Simulation summary

Compound & Space group & Case & observed & Theory & Theoretical energy gap [eV] \\
\hline
VCu2 & P6/mmm & - & - & DFT-r2SCAN & 0.0 \\
K3Mn5Al2TiO16 & P1 & - & - & r²SCAN+rVV10 & 0.6 \\
monoclinic Ba2PbWO6 & C2/m, monoclinic & - & - & DFT-r2SCAN & 2.2 \\
triclinic C9H14EuN3O10S3 & P-1, triclinic & - & - & DFT-HSE06 & 2.1 \\
orthorhombic Hf2ZnC & Cmcm, orthorhombic & - & - & DFT-r2SCAN & 0.0 \\
orthorhombic Ba3CoRu2O9 & Cmcm, orthorhombic & - & - & DFT-HSE06 & 2.2 \\
tetragonal Hf4PbSiAs6 & I-42m, tetragonal & - & - & DFT-HSE06 & 0.0 \\
BaCaOsO6 & P3 & - & - & MS0 & 1.3 \\
monoclinic ordered Hf0.5Zr0.5Se1.75Te0.25 & Pm, monoclinic & - & - & HSE06+D3(BJ) & 0.4 \\
NaSrMg & P3m1 & - & - & DFT-r2SCAN & 0.0 \\
hexagonal Mg3S2Se & P63mc, hexagonal & - & - & DFT-HSE06 & 3.9 \\
monoclinic C6H6BrClKNO3S & P21/c, monoclinic & - & - & DFT-HSE06 & 4.2 \\
Cd4Zn12Se15 & I-43m & - & - & DFT-HSE06 & 2.7 \\
rhombohedral Li4AgCl5 & R3m, rhombohedral & in the Li4AgBr5 lattice & - & r²SCAN+D3(BJ) & 3.1 \\
Be2Ge5N8 & P21/m & - & - & DFT-HSE06 & 3.9 \\
ScSbSe3 & R3m & - & - & r²SCAN+rVV10 & 1.1 \\
monoclinic RbScGeS3 & P21/m, monoclinic & - & - & DFT-HSE06 & 1.8 \\
SrRu2O6 & P-31m & -1.5% biaxial strain in the (0001) plane & unstrained SrRu2O6 (P-31m): band gap 0.4 eV (single crystal, 10 K, Ru L3 RIXS) & MGGAC & 0.0 \\
trigonal Cs2LiCrH6 & P-3m1, trigonal & ferromagnetic (10-11) sheets with alternating magnetization & - & DFT-HSE06 & 4.7 \\
Au7Pt & I4/mmm & - & - & HISS & 0.0 \\
monoclinic MgZr4S8 & C2/m, monoclinic & - & - & DFT-r2SCAN & 0.0 \\
rhombohedral ordered Hg0.2Zn0.8S0.2Se0.8 & R3m, rhombohedral & - & - & r²SCAN+SOC & 0.6 \\
rhombohedral SrSn2P2 & R-3m, rhombohedral & - & - & DFT-HSE06 & 0.1 \\
hexagonal ordered Ge0.25Si0.75 & P-6m2, hexagonal & in the SnSi3 lattice & - & DFT-HSE06 & 1.0 \\